We ran TPSSh on ordered AlP₀.₆As₀.₄ (space group Imm2) and found that its average volume per atom is 21.5 Å^3/atom.

When Ge1 O4 Ti1 (space group P2₁) (superlattice, 4/4 stacking) is calculated with DFT (PBEsol), the average volume per atom is 17.7 Å^3/atom.

We ran r2SCAN meta-GGA on Ag1 Au3 In8 (space group Pm3̄m) and found that its average volume per atom is 23.8 Å^3/atom.

We ran r2SCAN meta-GGA on antimony (space group I4/mmm) and found that its average volume per atom is 27.9 Å^3/atom. As measured, Sb (R-3m) has a volume of 30.20 Å³/atom (diffraction).

When zirconium tetrachloride (space group P2/c) is calculated with BLYP (remark: it relaxed far from the starting structure), the average volume per atom is 87.7 Å^3/atom. As measured, it has a volume of 27.82 Å³/atom (diffraction).

When O8 Se3 Te1 (space group Pm) (uniaxial strain ε = -1% along [010]) is calculated with rev-vdW-DF2, the average volume per atom is 14.3 Å^3/atom.

When Cs2 Ga1 O2 (space group Ibam) is calculated with r2SCAN meta-GGA, the average volume per atom is 50.1 Å^3/atom.

We ran MACE-MPA-0 (machine-learned potential) on C4 Mo1 Ti3 (space group R3̄m) and found that its average volume per atom is 10.2 Å^3/atom.

We ran rMS-RPBEl on Al1 Mo1 Ta1 Ti1 (space group Pmmm) and found that its average volume per atom is 16.3 Å^3/atom.

When CaTlSeCl (space group R3m) is calculated with SCAN+rVV10, the average volume per atom is 29.4 Å^3/atom.

We ran r2SCAN meta-GGA on Cd1 I1 Ni1 O6 (space group P3̄1c) and found that its average volume per atom is 11.9 Å^3/atom.

When Al1 Na1 O8 Se2 (space group C2/m) is calculated with r2SCAN meta-GGA, the average volume per atom is 12.6 Å^3/atom.

When cubic perovskite AgZnF₃ is calculated with r2SCAN meta-GGA, the average volume per atom is 12.7 Å^3/atom. When it is measured, the volume is 11.77 Å³/atom (diffraction).

When BaSrPd4 (space group F-43m) is calculated with r2SCAN meta-GGA, the average volume per atom is 20.9 Å^3/atom.

When Cu4 Hg5 Mn1 (space group P4/mmm) (under biaxial strain of +2.4% in the (001) plane) is calculated with DFT (PBEsol), the average volume per atom is 16.2 Å^3/atom.

When rhombohedral Bi2Se3 (space group R-3m) (-1.2% uniaxial strain along [11-20]) is calculated with r2SCAN+D3(BJ), the average volume per atom is 28.9 Å^3/atom. In experiments on unstrained Bi2Se3 (R-3m), the volume is 28.38 Å³/atom (diffraction).

We ran DFT-LDA on Ag5 Au1 Sn6 (space group P3̄m1) and found that its average volume per atom is 21.8 Å^3/atom.

We ran r2SCAN meta-GGA on a random alloy of Mn₀.₅Sc₀.₅CoSi (space group Pnma) and found that its average volume per atom is 13.3 Å^3/atom.

When Ni1 P3 Si2 (space group Imm2) (uniaxial strain ε = +2% along [100]) is calculated with MACE-MPA-0 (machine-learned potential), the average volume per atom is 17.3 Å^3/atom.

When Pb3CdSe4 (space group I4/mmm) is calculated with DFT-LDA, the average volume per atom is 26.2 Å^3/atom.

When SrC3Cl (space group P21/m) is calculated with r2SCAN meta-GGA, the average volume per atom is 14.5 Å^3/atom.

We ran SCAN+rVV10 on Au1 O2 Se1 Tl5 (space group P4/mmm) and found that its average volume per atom is 28.2 Å^3/atom.

When Ca2 Pt9 Y1 (space group R3̄m) is calculated with r2SCAN meta-GGA, the average volume per atom is 18.3 Å^3/atom.

We ran r2SCAN meta-GGA on Ni1 Pt5 (space group Cmmm) and found that its average volume per atom is 14.7 Å^3/atom.

We ran DFT (PBEsol) on antifluorite lithium sulfide (space group Fm3̄m) and found that its average volume per atom is 15.1 Å^3/atom. Measurements on it find a volume of 15.62 Å³/atom (diffraction).

When Au1 Cu1 Si2 Sr1 (space group F222) is calculated with vdW-DF3-opt2, the average volume per atom is 18.5 Å^3/atom.

When O4 Se1 Si1 Tb2 (space group Pbcm) is calculated with r2SCAN meta-GGA, the average volume per atom is 14.2 Å^3/atom. Measurements on it find a volume of 14.25 Å³/atom (153 K, diffraction).

We ran r2SCAN+rVV10 on I4 Nb3 Se8 (space group P2/m) and found that its average volume per atom is 30.4 Å^3/atom.

When tin carbide (space group P3̄m1) is calculated with r2SCAN+rVV10, the average volume per atom is 23.2 Å^3/atom.

When Cu2 F8 Na1 Yb1 (space group I422) is calculated with r2SCAN meta-GGA, the average volume per atom is 12.0 Å^3/atom.

When ordered MgSe₀.₄Te₀.₆ (space group I4̄m2) is calculated with vdW-DF-C09, the average volume per atom is 31.0 Å^3/atom.

We ran r2SCAN+D3(BJ) on Cd1 Se7 Zn6 (space group R3m) (under biaxial strain of +0.75% in the (0001) plane) and found that its average volume per atom is 23.4 Å^3/atom.